HSE06 run on LaNd2SnO (space group P4/mmm, tetragonal), -1% biaxial strain in the (001) plane finished: volume = 24.5 A^3/atom
r2SCAN run on TiGaAl2 (space group I4/mmm, tetragonal) finished: volume = 15.6 A^3/atom
r²SCAN+rVV10 run on δ-AuSn (space group P63/mmc, hexagonal) finished: volume = 22.6 A^3/atom; vs measured: volume 22.35 Å³/atom (diffraction)
r2SCAN run on MnAl (space group Pm-3m, cubic), +0.75% uniaxial strain along [111] (remark: doubtful) finished: volume = 13.9 A^3/atom
MACE-MPA-0+D3(BJ) (machine-learned potential) run on orthorhombic SiS2, +1% uniaxial strain along [001] finished: volume = 24.4 A^3/atom; vs measured: unstrained SiS2 (Ibam): volume 24.65 Å³/atom (diffraction)
r2SCAN run on SrCr2B6 (space group Immm, orthorhombic) finished: volume = 9.7 A^3/atom
r2SCAN run on Fe2Ir3 (space group R-3m) finished: volume = 13.5 A^3/atom
r2SCAN run on full-Heusler TiFe2Ge finished: volume = 11.8 A^3/atom